First-principles data

formula & symmetry & system & theory & remark & result & experiment \\
\hline
Ca2MgS3 & P-3m1 & at 600 K & r2SCAN & - & grain-interior phonon thermal conductivity parallel to a at 100 nm grain size 3.4 W m-1 K-1; grain-interior phonon thermal conductivity parallel to b at 100 nm grain size 3.4 W m-1 K-1; intragrain lattice thermal conductivity along c for a grain size of 100 nm 3.7 W m-1 K-1 & - \\
cubic CsSnCl3 & Pm-3m & - & AM05 & - & a-axis length 5.572 angstrom & a = 5.504 Å (diffraction) \\
La₂CuAu₃ & Fmmm & - & r2SCAN & - & L* value 76; CIELAB a* 13; CIELAB b* (+ yellow, − blue) 4; CIELAB chroma C* 14 & - \\
CaCo2P2 & I4/mmm & (001) surface, ending in half a plane of Ca over P & r2SCAN & - & μ_loc (topmost Co atoms) 0.70 μ_B & - \\
rocksalt scandium monoselenide & Fm-3m & Mo(Sc), 1 of 16 replaced & r2SCAN & doubtful: the result may have an error that comes from the set-up or the analysis & average nearest-neighbor distance at the 6-coordinate dopant site 2.692 angstrom & - \\
Pd₃Ag₃Au₂ & Immm & - & r2SCAN & - & volume per atom 16 Å³ per atom & - \\
SrAuAs & P6₃/mmc & - & r2SCAN & - & reflectance at a wavelength of 450 nm 45 %; reflectance at a wavelength of 550 nm 49 %; reflectance at a wavelength of 633 nm 41 %; reflectance at a wavelength of 650 nm 39 % & - \\
PbDyCuSe₃ & Pnma & - & HSE06 & 4f levels left out & calculated band gap E_g 2.1 eV & - \\
V2CoRh & P4/mmm & - & r2SCAN & - & interband imaginary permittivity ε″ at 3 eV 23; interband imaginary permittivity ε″ at 5 eV 9.0 & - \\
CoGa2S4 & I-4 & - & r2SCAN & - & total magnetic moment per atom 0.0 Bohr magnetons per atom & - \\
ScHf₄TaGe₄ & P4/m & - & r2SCAN & - & bulk modulus 143 GPa & - \\
BaTi2O5 & Pnma & - & GW (G0W0 from r2SCAN) & - & calculated band gap E_g 5.0 eV & BaTi2O5 (C2): optical gap = 3.4 eV (roughly, at an unstated temperature, from the optical absorption edge, on a single crystal) \\